Calculated properties

Within DFT (r2SCAN), a (10-10)-oriented Ni2Ta9S6 surface in P-62m, #189 (top layer TaS2, then Ta and, on the other side, top layer Ta, then TaS) is found to have a mean surface energy γ of 1.27 J/m^2 and a half the trace of the mean surface stress tensor (tensile positive) of -0.6 N/m. IrPd3Pt4 in I4/mmm, #139 was studied in DFT (r2SCAN), where its absorption cross section per particle volume (C_abs/V) for a small sphere immersed in water, 400 to 700 nm equals 10 μm²/μm³ and its absorption cross section per particle volume (C_abs/V) for a small sphere immersed in water, 700 to 1350 nm equals 1.8 μm²/μm³. Within r2SCAN+rVV10, Pm-3m Fe4N(100) on Fm-3m Al(100) is found to have an interface separation energy of 4.12 J/m^2, a shortest nearest-neighbour distance across the interface of 2.43 angstrom and a work function of Fe4N minus that of Al of -0.140 eV. Within r2SCAN+U, Er2CuGe4O12 in P-1, #2 is found to have a paramagnetic Curie temperature θp with 4f moments omitted of -0.65 K. The Al_Be defect in SiS2-type beryllium dichloride was studied in r2SCAN+rVV10 with HSE06 band edges, where its emission bandwidth at 300 K for hole capture by a center of charge 0 equals 0.73 eV. Ga4GeAs2Te in I-42m, #121 was studied in r2SCAN+rVV10, where its κph,a (300 K, r2SCAN BTE) equals 17.41 W/(m K), its κL along b at 300 K (r2SCAN, phonon BTE) equals 17.41 W/(m K), its phonon thermal conductivity along the c axis at 300 K from r2SCAN Boltzmann transport calculations equals 15.24 W/(m K), its MFP below which phonons contribute 50% of κ_lat at 300 K (r²SCAN, BTE) equals 150.4 nm, its average lattice thermal conductivity κL at 300 K without isotope scattering (Boltzmann transport equation, r2SCAN) equals 17.12 W/(m K) and its Γ_4ph/Γ_total of heat-carrying phonons at 300 K (r2SCAN, BTE) equals 9.5 %. La2OSeF2 in P6_3/m, #176 was studied in DFT (r2SCAN), where its Fröhlich coupling constant α for electrons equals 2.88, its electron polaron binding energy Ep equals 131 meV, its polaron-renormalized electron effective mass equals 1.7 mₑ, its αh equals 3.58 and its hole-polaron binding energy Eb equals 165 meV. Within r2SCAN with spin–orbit coupling, n-type carriers in BiInO4 in P2/c, #13 (remark: The undoped crystal's own electrons and holes change the coefficient by 10 μV/K or more up to 10¹⁹ per cm³ at 600 K and up to 10¹⁹ at 900 K, and the second set's often at heavier doping and lower temperature too. Those values hang on the gap, and on giving electrons and holes the same relaxation time. r2SCAN usually makes a gap too narrow. HSE06 gives these bands a gap of 1.16 eV) is found to have a largest ratio of power factor to scattering time at 900 K with a thermopower of at least 100 μV/K in magnitude of 7.0 ×10¹⁰ W/(m K² s). ZnInSbF6 in P3, #143 was studied in r2SCAN+rVV10, where its DOS effective mass md* of the conduction band equals 1.2 mₑ, its effective density of states in the conduction band at 300 K equals 3.4e+19 cm^-3, its energy of the next conduction band above the lowest one equals 1.07 eV, its mh equals 2.8 mₑ, its DOS effective mass m*_DOS (holes) equals 4.0 mₑ and its hole effective density of states (Nv) at 300 K equals 2e+20 cm^-3. CsCd4As3 in R-3m was studied in r2SCAN+rVV10, where its imaginary dielectric function ε2 (interband only) at 0.5 eV equals 1.3, its imaginary dielectric function ε2 (interband only) at 0.75 eV equals 1.6, its imaginary dielectric function ε2 (interband only) at 1 eV equals 2.9, its imaginary dielectric function ε2 (interband only) at 1.25 eV equals 4.4, its imaginary dielectric function ε2 (interband only) at 1.5 eV equals 8.5 and its imaginary dielectric function ε2 (interband only) at 2 eV equals 7.4. Within DFT (r2SCAN), Sm2O2(CN2) in P-3m1, #164 (at 300 K) is found to have a lattice heat conductivity of 8.8 W/(m K), a phonon thermal conductivity of the isotopically pure crystal of 9.0 W/(m K), a lattice thermal conductivity at a grain size of 100 nm of 6.2 W/(m K), a lattice thermal diffusivity of 4.3 mm²/s, an isochoric heat capacity Cv of 2.04 MJ/(m³ K) and a heat-capacity-weighted anharmonic phonon linewidth as a percentage of frequency of 2.3. WPt14Cu in P4/mmm was studied in DFT (r2SCAN), where its reflectivity at 450 nm equals 71 %, its reflectivity at 550 nm equals 74 %, its reflectivity at 633 nm equals 76 % and its reflectivity at 650 nm equals 77 %. Within rev-vdW-DF2, GdIn3 in Pm-3m (remark: in its own antiferromagnetic order) is found to have a magnetic moment per atom of 0.00 μB/atom. LuBiO2 in R-3m (at 600 K) was studied in DFT (r2SCAN), where its phonon frequency at 50% of cumulative κ_lat (grain size 100 nm) equals 78 cm⁻¹ and its phonon frequency at 90% of cumulative κ_lat (grain size 100 nm) equals 308 cm⁻¹. Within DFT (r2SCAN), Ruddlesden–Popper Ba3Zr2O7 is found to have a magnetic moment per atom of 0.00 μB/atom. Within DFT (r2SCAN), a (110)-oriented L12 Mn3Ir surface (top layer half a layer of MnIr, then 2 Mn) is found to have a sphere-integrated magnetic moment of the topmost manganese atoms of 4.01 μB. Sr3V2O8 in R-3m (+2% biaxial strain in the (10-10) plane) was studied in MACE-MPA-0 (machine-learned potential), where its E(ε) − E(0) equals 4.881 meV/atom and its half-trace of the in-plane stress tensor (compression negative) equals 2.520 GPa. AgIn2PS2 in I-4m2, #119 was studied in rMGGAC, where its orientationally averaged effective hole mass (harmonic average) equals 0.424 mₑ. R-3m Ba3As2O8(0001) on R-3m Bi2Te3(0001) was studied in r2SCAN+rVV10, where its interface separation energy equals 0.238 J/m^2, its shortest nearest-neighbour distance across the interface equals 3.53 angstrom and its dipole potential step across the interface equals -0.442 eV. Si2Se in Cmcm, #63 was studied in r2SCAN+rVV10, where its volume equals 22.8 A^3/atom. Al2NP in P-4m2 (-2.4% uniaxial strain along [100], other dimensions held) was studied in DFT (PBEsol) (remark: doubtful), where its intrinsic resistivity at 300 K equals 46.4 μΩ cm. Pmna PdP2O6(010) on Fm-3m PbS(100) was studied in r2SCAN+rVV10, where its shortest nearest-neighbour distance across the interface equals 2.48 angstrom. Within DFT (LDA), CH7F5N6O2S in P-1, #2 (at 2 GPa) (remark: doubtful) is found to have an effective mass of electrons of 7.62 mₑ. Within DFT (r2SCAN), YMg2Rh in Cmcm, #63 is found to have an avg. Bader vol. (Y) of 18.8 Å^3, an avg. Bader vol. (Mg) of 11.1 Å^3 and an avg. Bader vol. (Rh) of 44.5 Å^3. Experiment gives C16H12N2NiO8S4 (P-1) a volume of 11.45 Å³/atom (173 K, diffraction). C16H12N2NiO8S4 in P-1, #2 was studied in r2SCAN+rVV10, where its volume equals 10.9 A^3/atom. Within DFT (r2SCAN), CaIr2P2 in P3_221, #154 (at 300 K) is found to have an a-axis phonon thermal conductivity κph of 4.0 W/(m K), a lattice thermal conductivity along [010] of 4.0 W/(m K) and a lattice thermal conductivity κl in the c direction of 6.6 W/(m K). UAuSi in P-6m2 was studied in DFT (r2SCAN), where its calculated energy gap equals 0.00 eV. NpI2Br2 in P2/m, #10 was studied in r2SCAN+rVV10, where its E_above_hull equals 78 meV/atom, its cohesive energy (E_coh) equals 3.49 eV/atom, its density ρ equals 5.52 g/cm^3 and its formation energy E_f calculated with spin–orbit coupling (SOC) equals -1.324 eV/atom. Within r2SCAN+rVV10, a (100) slab of gallium monotelluride (GaTe) in I4/mcm, #140 is found to have a surface formation energy of 0.30 J/m^2. Cs2CaCdBr6 in P-3m1, #164 was studied in hybrid DFT (HSE06), where its calculated energy gap equals 4.43 eV. LaPtO3 in C2/m, #12 was studied in DFT (r2SCAN), where its electron effective mass along a direction 7° from the reciprocal axis c* equals 0.76 mₑ, its electron effective mass along [010] equals 1.0 mₑ and its effective mass of electrons at an angle of 7° to the crystallographic a axis equals 2.7 mₑ. Within DFT (r2SCAN), CaLa3Rh2Si6 in P6/mmm is found to have a 3p-projected electron count per Si site in the occupied bands of 3.0 and a normalized first moment of the occupied Si 3p projected density of states about EF of -3.03 eV.